kotulskite (palladium monotelluride) [P6_3/mmc], biaxially strained by -1.5% in the (0001) plane by MACE-MPA-0 (machine-learned potential) -> energy relative to the unstrained structure 2.897 meV/atom, average in-plane stress (tensile positive) -1.349 GPa
HAlO2 [Pmn21], -1.5% biaxial strain in the (001) plane by r2SCAN+rVV10 -> calculated electronic band gap 7.4 eV
tetragonal Mg3ZnSe2S2 [P4/mmm] by DFT-PBEsol -> density 4.068 g/cc, mean nearest-neighbour (NN) spacing 2.633 Å, a 5.266 Å, c lattice constant 5.305 Å, mean separation ⟨d⟩ between sulfur and its 6 closest neighbors 2.639 Å, mean separation ⟨d⟩ between selenium and its 6 closest neighbors 2.639 Å
cubic Mg2Cd [Fm-3m], fixed Mg2Sn cell by DFT-PBEsol -> mean nearest-neighbour (NN) spacing 2.921 Å, ⟨d⟩ from the Cd site to its 8 NNs 2.921 Å
triclinic MnS2 (manganese disulfide) [P-1], 2D sheet, 1 monolayer by PBE+D3(BJ) -> cleaving energy 0.4 J/m²
α-quartz GeO2 [P3121], neutral O vacancy, 27-atom cell, Ge-rich by DFT-PBE (remark: doubtful: it includes the strain energy of another functional's geometry) -> defect formation enthalpy ΔH_f 0.4 eV
monoclinic Hg2UO4 [P2/m] by r2SCAN+rVV10 -> density 9.82 g/cc, energy relative to competing phases -10 meV/atom, cohesive energy 4.69 eV per atom
tetragonal Nd2Ti2O5Te2 [I4/mmm] by a learned potential, on a structure that the potential relaxed and DFT didn't -> equilibrium volume V_0 from ML force field relaxation only (no DFT relaxation) 18.14 A^3/atom, MLFF formation energy E_form of the MLFF-optimised structure without DFT re-optimisation -2.860 eV per atom, machine-learned force field energy above the hull of competing phases (MLFF-optimised geometry, not optimised by DFT) 75 meV/atom
tetragonal Ru2GaAl2 [I4mm] by DFT (r2SCAN) -> density 7.98 g/cc, energy relative to competing phases 15 meV/atom, cohesive energy 5.17 eV per atom, density of states at the Fermi level 0.25 per eV per atom
orthorhombic CoNiSi2 [Pmn2_1] by rev-vdW-DF2 -> electronic DOS in a window of about ±0.4 eV centered on the Fermi energy 0.342 states/eV per atom
rhombohedral AgAl6 [R-3] by DFT (r2SCAN) -> lowest zone-center optical phonon frequency (negative if imaginary) 106.6 cm^-1
WC-type molybdenum mononitride by DFT-PBE -> cell volume per atom 10 A^3/atom [measured: MoN (P63mc): volume = 10.01 Å³/atom (diffraction)]
TlZnMoO4(OH) [Pnma], no spin by r2SCAN+rVV10 -> E_form -1.7 eV per atom
triclinic Th4H3(NH2)N4 [P1] by hybrid DFT (HSE06) -> calculated minimum vertical gap between the valence and conduction bands 3.03 eV
orthorhombic NaSnVO4 [Cmcm] by r2SCAN+rVV10 -> net magnetization 0.0 μB/atom
tetragonal K2MgI4 [I4/mmm] by optB88-vdW (remark: without LO-TO splitting) -> highest-frequency Γ mode without LO–TO splitting 229 cm^-1
rhombohedral LuOCl (lutetium oxychloride) [R-3m] by hybrid DFT (HSE06) -> calculated electronic band gap 6.1 eV
tetragonal RaBaBr4 [I4_1/amd] by r2SCAN+rVV10 -> density 4.86 g/cc, energy relative to competing phases 27 meV/atom, cohesive energy 4.15 eV per atom
Er2Pd6Be [Fm-3m] by DFT (r2SCAN) -> E_form -0.9 eV per atom
orthorhombic Re4CoOs3 [Amm2] by DFT (r2SCAN) -> density 20.54 g/cc, cohesive energy 7.46 eV per atom, density of states at the Fermi level 0.65 per eV per atom
tetragonal LaNiBN [P4/nmm] by DFT (r2SCAN) -> cell volume per atom 13 A^3/atom [measured: volume = 13.29 Å³/atom (diffraction)]
Na2Cd [Ibam] by r2SCAN+rVV10 -> density 2.92 g/cc, energy relative to competing phases 61 meV/atom, cohesive energy 1.19 eV per atom, density of states at the Fermi level 0.40 per eV per atom
tetragonal Ni3Cu(100) [I4/mmm], 5.3 Å thick film by PET-OMat-S (machine-learned potential) -> surface energy σ 2.3 J/m²
chalcopyrite ZnSiAs2 [I-42d] by DFT (LDA) -> cell volume per atom 21 A^3/atom